Computed values

## α-quartz GeO2 (P3121), Hf on Ge's site next to a vacancy of Ge
r²SCAN results
remark: v_Ge can rearrange into a lower defect
association energy (Hf_Ge (q = 0) + V_Ge (q = 0) ⇌ (Hf_Ge–V_Ge) (q = 0), positive = bound): 2.01 eV
association energy (Hf_Ge (q = 0) + V_Ge (q = -1) ⇌ (Hf_Ge–V_Ge) (q = -1), positive = bound): 2.67 eV

## Cs2O (No. 62)
r2SCAN+rVV10 results
formation energy per atom: -1.16 eV/atom
measured: Cs2O (R-3m): formation enthalpy -345.9 kJ/mol (298 K, thermochemical tables)

## CaBe2Ge2-type Ir2YSi2
SCAN results
electronic density of states near the Fermi level (within about 0.4 eV): 0.438 states/eV per atom

## La4SiSbS2 (No. 10)
r2SCAN+rVV10 results
shortest La–S bond length: 3.00 Å
shortest La–Si bond length: 3.05 Å
shortest La–Sb bond length: 3.15 Å

## K3CrW2O9 (P-3m1)
r2SCAN+U results
electron band mass: 1.30 mₑ

## Sn5C3Ge2 (No. 156), neutral vacancy on the tin sublattice (site 5 of 5), periodic cell with 30 atoms
GGA-PBEsol results
electronic density of states near the Fermi level (within about 0.4 eV): 0.196 states/eV per atom

## Sc3MnPt4 (P4/mmm)
r²SCAN results
compression modulus: 154 GPa

## SnIrTi6 (No. 200)
r²SCAN results
crystal density: 7.46 g/cm3

## Ba4Sb2O9 (P63/m)
r²SCAN results
electron band mass: 0.44 mₑ

## ScCu4P2 (R-3m)
r²SCAN results
visible transmittance T_vis at a film thickness of 10 nm: 27 %
width of the energy range where the principal components of Re ε differ in sign: 0.14 eV
average interband dielectric loss factor ε″ over the 800–2500 nm band: 14

## CaCrO(PO4) (C2/c), at 300 K
r2SCAN+U results
median heat-carrier MFP: 8.1 nm
median group speed of heat-conducting phonon modes: 3.6 km/s
median lifetime of heat-carrying phonons: 2.1 ps

## TaY2NaO6 (No. 146)
r²SCAN results
formation energy relative to the convex hull: 46 meV atom⁻¹
cohesive energy E_c: 6.78 eV/atom
crystal density: 5.84 g/cm3
energy of formation including the spin-orbit interaction: -3.350 eV/atom

## ordered Ge0.4375Si0.5625 (No. 6), antimony at the germanium position, 1a site at (0.63, 0, 0.63)
r2SCAN with HSE06 band edges results
remark: further charges may be stable
(0/+1) thermodynamic transition level above the valence band edge: 0.96 eV
(0/+1) thermodynamic transition level below the conduction band edge: 0.03 eV

## ordered Sn0.5Si3.5C (No. 8), neutral vacancy on the silicon sublattice (site 2 of 7), 30-atom cell, chemical potentials of the pure elements
r²SCAN results
E_form: 2.42 eV

## Ta5InS8 (No. 12)
r²SCAN results
atomic volume: 18.9 A^3/atom

## beta-Si3N4, complex of a vacancy on the nitrogen sublattice and a silicon-on-nitrogen antisite
PBE0 results
(+2/+3) thermodynamic transition level above the valence band edge: 0.47 eV
(+1/+2) thermodynamic transition level above the valence band edge: 2.11 eV
(0/+1) thermodynamic transition level above the valence band edge: 2.22 eV
(-2/0) thermodynamic transition level above the valence band edge: 4.02 eV
(-3/-2) thermodynamic transition level above the valence band edge: 5.84 eV